Computed values

* K4BaU3O12 in Im-3m, electrons: r²SCAN+SOC (remark: The undoped crystal's own electrons and holes change the coefficient by 10 μV/K or more up to 10¹⁸ per cm³ at 900 K, and the second set's often at heavier doping and lower temperature too. Those values hang on the gap, and on giving electrons and holes the same relaxation time. r2SCAN usually makes a gap too narrow; The electrons are so heavy that they may hop rather than move in bands, which the calculation assumes) Seebeck coefficient at 300 K and a carrier concentration of 1e+18 cm⁻³ -769 μV K⁻¹, Seebeck coefficient at 300 K and a carrier concentration of 1e+19 cm⁻³ -571 μV K⁻¹, Seebeck coefficient at 300 K and a carrier concentration of 1e+20 cm⁻³ -372 μV K⁻¹, Seebeck coefficient at 300 K and a carrier concentration of 1e+21 cm⁻³ -178 μV K⁻¹
* CaGd4ON4 in I4/m: DFT-HSE06 calculated VBM–CBM gap 0.7 eV
* thorium nitride bromide (ThNBr) in P4/nmm, #129, calculated at 600 K: r²SCAN+rVV10 median phonon mean free path for heat conduction 8.8 nm, median speed of heat-carrying phonons 2.5 km s⁻¹, median phonon lifetime (heat-carrying modes) 4.4 ps
* Eu3(SeO3)2Cl2 in C2: DFT-r2SCAN magnetic moment 1.6 μ_B/atom
* Gd2Ge2O7 in Fd-3m, at 300 K: DFT-r2SCAN median phonon mean free path for heat conduction 56 nm, median speed of heat-carrying phonons 3.5 km s⁻¹, median phonon lifetime (heat-carrying modes) 11 ps
* zinc-blende gallium arsenide: revPBE+D3 E_f -0.3 eV/atom [experimental value: formation enthalpy -71 kJ/mol (298 K, thermochemical tables)]
* CuPt-type In0.5Ga0.5P: DFT-r2SCAN (remark: signs depend on the cell's orientation) SHG tensor component d33 98.5 pm/V, SHG tensor component d22 -42.4 pm/V, SHG tensor component d31 -26.7 pm/V
* Cd3HgZn2Te6 in P3m1, #156, at p = 0.5 GPa: DFT-HSE06 frequency of the lowest Γ-point optical mode (negative values denote imaginary frequencies) 18.62 cm-1
* Ti8CN2 in C2/m, #12: DFT-r2SCAN elastic stiffness C11 266 GPa, elastic stiffness C12 102 GPa, elastic stiffness C13 116 GPa, elastic stiffness C22 291 GPa, elastic stiffness C23 81.9 GPa, elastic stiffness C33 300 GPa
* MgTaCo2 in Fm-3m, #225, fixed MgZrCo2 cell: DFT-r2SCAN magnetic moment 0.3 μ_B/atom
* Ca2Ni16In in R3m: r²SCAN+SOC spin magnetization 0.39 T
* CeIrH3 in Cmcm, #63: DFT-r2SCAN occupation n_1s per H atom 1.1, DOS-weighted average of E − EF over occupied H 1s states -6.10 eV
* CsK3Zn2H8 in P-3m1, #164: r²SCAN shifted to the HSE06 gap RI (long-wavelength limit) 1.66, ion-clamped dielectric constant 2.75, refractive index at 589 nm 1.70, birefringence in the long-wavelength limit 0.032, birefringence at 589 nm 0.042, constringence 21
* Sc3CoSn3 in C2/m, #12: DFT-HSE06 calculated VBM–CBM gap 0.0 eV
* LiTiPtGa in F-43m, #216: MS-B86bl electron effective mass m* 0.82 mₑ
* C17H14NOP in P-1: r²SCAN+rVV10 shifted to the HSE06 gap RI (long-wavelength limit) 1.84, ion-clamped dielectric constant 3.39, refractive index at 589 nm 1.91, birefringence in the long-wavelength limit 0.143, birefringence at 589 nm 0.171, constringence 17
* HfTiNb in P-3m1, #164: DFT-r2SCAN density of states at the Fermi energy including spin-orbit interaction 0.98 per eV per atom, cohesive energy with SOC 5.62 eV/atom
* Rh2O3(II)-type iron(III) oxide in Pbcn, #60: DFT-r2SCAN site-averaged Fe spin moment (incl. induced contributions) 4.63 Bohr magnetons
* Si7C in P-43m: DFT-HSE06 cell volume per atom 17 A^3/atom
* C12H10Cl2N2S2 in Cc, #9: r²SCAN+rVV10 elastic stiffness C11 16.7 GPa, elastic stiffness C12 13.8 GPa, elastic stiffness C13 8.9 GPa, elastic stiffness C22 39.9 GPa, elastic stiffness C23 6.0 GPa, elastic stiffness C33 16.7 GPa
* MgFeInO4 in P2/m: r²SCAN+U calculated minimum direct band gap 2.78 eV
* Nb3N in Pnma: DFT-r2SCAN D_calc 8.04 g cm⁻³, energy relative to the most stable decomposition products 76 meV atom⁻¹, cohesive energy 6.73 eV/atom, density of states at the Fermi level 0.30 per eV per atom
* C2H8IN in C2/m, at 1.5 GPa: rVV10 (remark: doubtful) mh* (harmonic average over directions) 3.292 mₑ
* Fe2PtPd in Pmmm, #47: PET-OMat-S (machine-learned potential) frequency of the lowest Γ-point optical mode (negative values denote imaginary frequencies) 103.0 cm-1